Computed values

According to r2SCAN+rVV10, Ba4N2HCl (P-3m1) has a computed band gap of 1.82 eV.
According to HSE06 hybrid DFT, RbLa2SbO2 (P-3m1) has a computed band gap of 0.14 eV.
At the HSE06 hybrid DFT level, ScBa2F7 (Immm, No. 71) shows a computed band gap of 7.53 eV.
At the PBE0 level, RbTl4F5 (C2) shows a computed band gap of 5.28 eV.
At the r2SCAN meta-GGA level, rhenium(IV) fluoride (ReF4) (I4/mmm, No. 139) shows a computed band gap of 1.48 eV.
Experiment gives SrTe (Fm-3m) a smallest direct gap of 3.6 eV (optical spectroscopy). At the DFT-LDA level, NaCl-type strontium monotelluride shows a computed band gap of 1.40 eV.
When Rh2O3 (I, R-3c) is measured, the band gap is 1.4 eV. At the DD-r2SCANH with spin-orbit coupling level, dirhodium trioxide (Rh2O3) (Pbcn, No. 60) shows a computed band gap of 1.67 eV.
At the r2SCAN+rVV10 level, Cu3KSe3 (Pm-3n, No. 223) shows a computed band gap of 0.00 eV.
According to r2SCANh, Ba2S2O7 (P2_1/m, No. 11) has a computed band gap of 6.32 eV.
At the HSE06@PBE level, antifluorite dilithium selenide (Fm-3m, No. 225) (+1.5% biaxial strain in the (001) plane, other dimensions held) shows a computed band gap of 3.74 eV.
According to r2SCAN+rVV10, Lu2C2IBr (Cm) has a computed band gap of 0.00 eV.
According to DFT (PBEsol), BeCu2F6 (Pnma, No. 62) has a computed band gap of 0.87 eV.
According to HSE06 hybrid DFT, ZrSc2C2Cl2 (R-3m, No. 166) has a computed band gap of 0.09 eV.
At the r2SCAN meta-GGA level, Al2BaGe2 (I4/mmm, No. 139) shows a computed band gap of 0.00 eV.
At the HSE06 hybrid DFT level, BiAuK2 (P6_3/mmc, No. 194) shows a computed band gap of 0.00 eV.
As measured, Mg0.25Zn0.75O (alloy, wurtzite, P63mc) has a band gap of 3.8 eV (film, 300 K, optical absorption). At the HSE06@PBE level, an ordered Mg0.25Zn0.75O(11-20) slab (P3m1, No. 156) (6.5 Å film) shows a computed band gap of 3.56 eV.
At the HSE06 hybrid DFT level, V2STe2 (P3m1, No. 156) shows a computed band gap of 0.00 eV.
According to DFT (PBEsol), AlYN2 (I4_1/amd, No. 141) has a computed band gap of 1.05 eV.
According to DD-RSH-CAM with spin-orbit coupling, PbZnCs2 (Cmcm, No. 63) has a computed band gap of 0.90 eV.
According to HSE06 hybrid DFT, β-cadmium monouranate has a computed band gap of 3.87 eV.
In experiments on MoSSe (P3m1), the band gap is 1.96 eV (film, 1 layer, 13 K, scanning tunnelling spectroscopy). According to HSE03, an ultrathin sheet of 3R-MoSSe (R3m, No. 160) (3 layers) has a computed band gap of 0.73 eV.
According to HSE06 hybrid DFT, RbH2IBr2 (Cm, No. 8) has a computed band gap of 5.48 eV.
According to DFT (PBEsol), matlockite-type BaFCl (P4/nmm, No. 129) (at 6 GPa) has a computed band gap of 5.00 eV.
According to HSE06@PBE, GeSiC2 (P-6m2) (+0.75% shear strain between [11-20] and [0001]) has a computed band gap of 2.09 eV.
According to DFT (PBEsol), mercury difluoride (HgF2) (Fm-3m, No. 225) (at 1.5 GPa) has a computed band gap of 0.76 eV.
At the RPBE level, LiAg2Ga (Fm-3m) shows a computed band gap of 0.00 eV.
According to DFT (PBEsol), GaBO3 (R-3c) (on the lattice of LuBO3) has a computed band gap of 1.25 eV.
According to r2SCAN meta-GGA, lithium iron arsenide (LiFeAs) (P-62m, No. 189) has a computed band gap of 0.00 eV.
According to r2SCAN meta-GGA, Ru3Sc3BAs2 (P-62m, No. 189) has a computed band gap of 0.00 eV.
Experimentally, BN (R3m) has an optical gap of 5.95 eV (3-layer polytype, 8 K, micro-photoluminescence). At the HSE06 hybrid DFT level, rhombohedral boron nitride shows a computed band gap of 5.37 eV.
According to HSE06 hybrid DFT, CdI2-type magnesium diiodide (P-3m1, No. 164) has a computed band gap of 4.46 eV.
According to r2SCAN meta-GGA, NbRuAs (Pnma) has a computed band gap of 0.00 eV.